Computed values

With r2SCAN, we obtain for non-crystalline titanium-copper (50 at.% Ti and 50 at.% Cu) (remark: a learned potential made the glass) a density of 6.43 g/cm³. With PBEsol, we obtain for triclinic AgTa$_3$O$_8$ [No. 2] a density of 7.70 g/cm³ and an energy above competing phases of 21 meV/atom. With revTPSS, we obtain for rhombohedral ordered Ga$_{0.2}$Al$_{0.8}$ [No. 166] a density of 3.63 g/cm³ and a states at Fermi level of 0.43 per eV per atom. With r2SCAN, we obtain for orthorhombic Sc$_3$ReC$_4$ [No. 71] a density of 6.59 g/cm³, an energy above competing phases of 82 meV/atom, a cohesive energy of 6.79 eV/atom and a states at Fermi level of 0.16 per eV per atom. With r2SCAN, we obtain for triclinic YBiHf$_2$O$_8$ [No. 1] a density of 8.77 g/cm³, an energy above competing phases of 35 meV/atom and a cohesive energy of 6.46 eV/atom. Calculations on trigonal LuTiSbO$_6$ [No. 149] with r2SCAN yield a density of 6.70 g/cm³, an energy above competing phases of 30 meV/atom and a cohesive energy of 5.99 eV/atom. Calculations on rhombohedral SrSn$_3$S$_4$ [No. 160] with r2SCAN yield a density of 4.32 g/cm³, an energy above competing phases of 35 meV/atom and a cohesive energy of 3.88 eV/atom. In experiments on ZrCl3 (hexagonal), the density is 3 g/cm³. Calculations on monoclinic ZrCl$_3$ [No. 12] with r2SCAN+rVV10 yield a density of 3.23 g/cm³, an energy above competing phases of 4 meV/atom and a cohesive energy of 4.59 eV/atom. Calculations on non-crystalline Ta$_{0.74}$Si$_{0.26}$ with r2SCAN (remark: a learned potential made the glass) yield a density of 13.7 g/cm³. Calculations on GdFe3(BO3)4 [P3121] with r2SCAN+U yield a density of 4.64 g/cm³ and an energy above competing phases of 9 meV/atom. With r2SCAN, we obtain for monoclinic Lu$_3$Pd$_6$AgAu$_2$ [No. 12] a density of 13.41 g/cm³, a mean distance to the nearest neighbour of 2.861 Å, a lattice constant a of 9.856 Å, a lattice constant b of 5.899 Å, a lattice constant c of 7.104 Å and a β of the conventional cell of 92.93 °. With r2SCAN+rVV10, we obtain for triclinic RhRuTe$_6$ [No. 2] a density of 8.01 g/cm³. Calculations on tetragonal Cu$_6$ZnFe$_2$Ge$_3$S$_{12}$ [No. 82] with r2SCAN yield a density of 4.36 g/cm³, an energy above competing phases of 3 meV/atom and a cohesive energy of 3.88 eV/atom. In the lab, Ba4Pb3O10 (I4/mmm) shows a = 4.287, c = 30.217 Å (neutron powder diffraction). With r2SCAN, we obtain for n = 3 Ruddlesden-Popper Ba$_4$Pb$_3$O$_{10}$ a density of 7.839 g/cm³, a mean distance to the nearest neighbour of 2.302 Å, a lattice constant a of 4.308 Å, a lattice constant c of 30.38 Å and a mean distance from the Pb site to its 6 nearest neighbours of 2.153 Å. With r2SCAN+rVV10, we obtain for orthorhombic RuO$_3$ [No. 18] a density of 5.11 g/cm³, an energy above competing phases of 54 meV/atom, a cohesive energy of 4.71 eV/atom and a states at Fermi level of 0.15 per eV per atom. Calculations on monoclinic NiAs$_2$S$_4$ [No. 12] with r2SCAN+rVV10 yield a density of 3.75 g/cm³ and a cohesive energy of 3.58 eV/atom.